First-principles data

| formula | symmetry | case | theory | remark | result | experimental value |
|---|---|---|---|---|---|---|
| cadmium telluride CdTe3 | C2/c, No. 15 | - | r2SCAN+rVV10 | - | volume 32.4 Å^3/atom | - |
| strontium zinc indium germanide Sr2Zn4In3Ge | C222, No. 21 | Pb substitutional on In (4-fold site), sublattice concentration 1/9 | DFT-PBEsol | - | substitution energy 0.20 eV | - |
| Ta-Pt-Al compound TaPtAl | F-43m, No. 216 | - | DFT-r2SCAN | - | effective mass of electrons 0.21 mₑ | - |
| Y2NiRuGa4 | Amm2 | - | DFT-r2SCAN | - | interband imaginary permittivity ε″ at 0.5 eV 88; interband imaginary permittivity ε″ at 0.75 eV 41; interband imaginary permittivity ε″ at 1 eV 30; interband imaginary permittivity ε″ at 1.25 eV 23; interband imaginary permittivity ε″ at 1.5 eV 19; interband imaginary permittivity ε″ at 2 eV 19 | - |
| lead zirconium oxide PbZrO3 | Amm2, No. 38 | O vacancy, crystallographic site 4e, x/a = 0.5, y/b = 0.23, z/c = 0.15 | r2SCAN with HSE06 band edges | further charges may be stable; By its imaginary polar vibration the perfect crystal would distort at 0 K, and these numbers are for the undistorted form | (2+/0) CTL above the VBM 2.83 eV; (2+/0) CTL below the CBM 0.86 eV; (0/2-) CTL above the VBM 3.48 eV; (0/2-) CTL below the CBM 0.21 eV | - |
| Mo-Mn-Pd compound MoMn3Pd12 | P4/mmm, No. 123 | - | SevenNet-0 (machine-learned potential) | - | C44 62.30 GPa; Hill-averaged Poisson ratio 0.351; longitudinal sound velocity v_l (polycrystalline) 4.162 km s⁻¹; transverse sound velocity v_t of the polycrystalline aggregate 1.996 km s⁻¹; Debye temperature from elastic constants 268.8 K | - |
| LuSH | P63/mmc | - | DFT-PBEsol | - | ΔE_f -1.55 eV per atom | - |
| Sc4Ru3Si | P4/mmm | - | DFT-r2SCAN | - | interband imaginary permittivity ε″ at 0.5 eV 36; interband imaginary permittivity ε″ at 0.75 eV 12; interband imaginary permittivity ε″ at 1 eV 9.1; interband imaginary permittivity ε″ at 1.25 eV 20; interband imaginary permittivity ε″ at 1.5 eV 33; interband imaginary permittivity ε″ at 2 eV 16 | - |
| Ca2RhP | Amm2 | - | DFT-r2SCAN | - | N_3d(E_F) of Ca in states/(eV·Ca atom) 0.15; N_4d(E_F) of Rh in states/(eV·Rh atom) 0.35; N_3p(E_F) of P in states/(eV·P atom) 0.23 | - |
| Ca4Th3PuN8 | R-3m | - | DFT-HSE06 | - | calculated E_gap 1.67 eV | - |
| Ba2 Bi1 Li2 Sb1 | P-6m2, No. 187 | - | PBE0 | - | calculated E_gap 1.80 eV | - |
| Ho1 Na1 Ni1 O6 W1 | P2_1, No. 4 | at T = 600 K | r2SCAN+U | - | phonon frequency below which 50% of the heat is carried for a grain size of 100 nm 57 cm-1; phonon frequency below which 90% of the heat is carried for a grain size of 100 nm 205 cm-1 | - |
| Sr-La-Rh compound SrLa2Rh2 | C2/m, No. 12 | - | DFT-r2SCAN | - | resistivity–mean free path product along the worst axis 47.0 ×10⁻¹⁶ Ω m² | - |
| P42/nmc HgI2(001) on Pnna GeAsSe(001) | - | - | r2SCAN+rVV10 | - | W_sep 0.183 J/m²; minimum distance across the interface d_min 3.73 Å; interfacial dipole energy 0.0751 eV | - |
| MnAu2Zn | Fm-3m | - | DFT-r2SCAN | - | DOS(E_F) (with SOC) 0.34 per eV per atom | - |
| sodium gold sulfide Na3AuS2 | R-3c, No. 167 | - | DFT-r2SCAN | - | electron DOS effective mass 1.1 mₑ; N_C (300 K) 2.9e+19 cm^-3; energy separation to the next conduction band 0.55 eV; hole mass 1.6 mₑ; hole DOS effective mass 3.9 mₑ; N_v at 300 K 1.9e+20 cm^-3 | - |
| Nb1 Sb2 Si2 Ti1 | P4mm, No. 99 | - | DFT-r2SCAN | - | Si–Si nearest-neighbor distance 2.57 Å; shortest Ti–Si bond length 2.67 Å; shortest Nb–Si bond length 2.69 Å; shortest Ti–Sb bond length 2.81 Å; shortest Nb–Sb bond length 2.85 Å | - |
| Ge1 Mg1 O4 Zn1 | P4_122, No. 91 | - | DFT-r2SCAN | - | square root of the per-axis mean-square displacement (MSD) of Mg at 298 K 0.068 Å; square root of the per-axis mean-square displacement (MSD) of Zn at 298 K 0.070 Å; square root of the per-axis mean-square displacement (MSD) of Ge at 298 K 0.056 Å; square root of the per-axis mean-square displacement (MSD) of O at 298 K 0.066 Å | - |
| francium lithium fluoride Fr3Li2F5 | Fmm2, No. 42 | - | DFT-r2SCAN | - | electron DOS effective mass 0.42 mₑ; N_C (300 K) 6.8e+18 cm^-3; energy separation to the next conduction band 0.73 eV; hole mass 1.8 mₑ; hole DOS effective mass 4.2 mₑ; N_v at 300 K 2.1e+20 cm^-3 | - |
| C34H20F4O2 | P-1, No. 2 | - | HSE06+D3(BJ) | - | volume 10.0 Å^3/atom | volume 10.09 Å³/atom (93 K, diffraction) |
| As2 La6 N1 | P2_1/c, No. 14 | - | r2SCAN+rVV10 | - | (V_xx − V_yy)/V_zz at the As site 0.40; (V_xx − V_yy)/V_zz at the N site 0.73 | - |
| B1 C1 Rh1 Y1 | P4/nmm, No. 129 | - | SOGGA11 | - | volume 13.4 Å^3/atom | - |
| yttrium zirconium arsenide YZrAs | I4/mmm, No. 139 | - | DFT-r2SCAN | - | volume 22.2 Å^3/atom | - |
| Y5Ir2 | C2/c | - | DFT-r2SCAN | - | stiffness matrix element C46 -6.3 GPa | - |
| hexagonal La2O3 | - | O 1s core-level photoemission, reference: IrO2, in space group 136 | DFT-r2SCAN | - | binding energy with respect to the top of the valence band 527.22 eV; core-level binding energy shift -2.78 eV; initial-state core-level shift -3.99 eV; screening contribution to ΔE_B 1.21 eV | - |
| sodium gadolinium telluride NaGdTe4 | P4/nbm, No. 125 | - | DFT-HSE06 | - | calculated E_gap 0.66 eV | - |
| barium molybdenum oxide BaMoO4 | I4_1/amd, No. 141 | (1 0 0) surface, terminated by O over BaMoO2 | DFT-r2SCAN | - | surface energy γ 0.29 J/m² | - |
| magnesium cadmium zinc oxide Mg6CdZnO8 | P4/mmm, No. 123 | - | DFT-r2SCAN | - | ab-plane effective electron mass 0.30 mₑ; electron effective mass along the c axis 0.31 mₑ | - |
| rhombohedral LaGaO3 | R-3c | +1.2% uniaxial strain along [1-100] | DFT-r2SCAN | - | volume 11.8 Å^3/atom | unstrained LaGaO3 (R-3c): volume 11.91 Å³/atom (diffraction) |
| Co-Pd-Pt compound Co2Pd2Pt | Immm, No. 71 | - | DFT-r2SCAN | - | N_3d(E_F) of Co in states/(eV·Co atom) 0.95; N_4d(E_F) of Pd in states/(eV·Pd atom) 0.35; N_5d(E_F) of Pt in states/(eV·Pt atom) 0.26 | - |
| Sc-Au-Ga compound Sc4AuGa3 | Pm, No. 6 | - | r2SCAN+rVV10 | - | bulk modulus B_0 89 GPa | - |
| potassium scandium fluoride KScF4 | C2/m, No. 12 | - | DFT-HSE06 | - | ε_inf 1.96; refr. index 1.40; optical anisotropy Δn 0.010; below-gap reflectance 0.028; optical polarizability 5.81 Å³ per formula unit | - |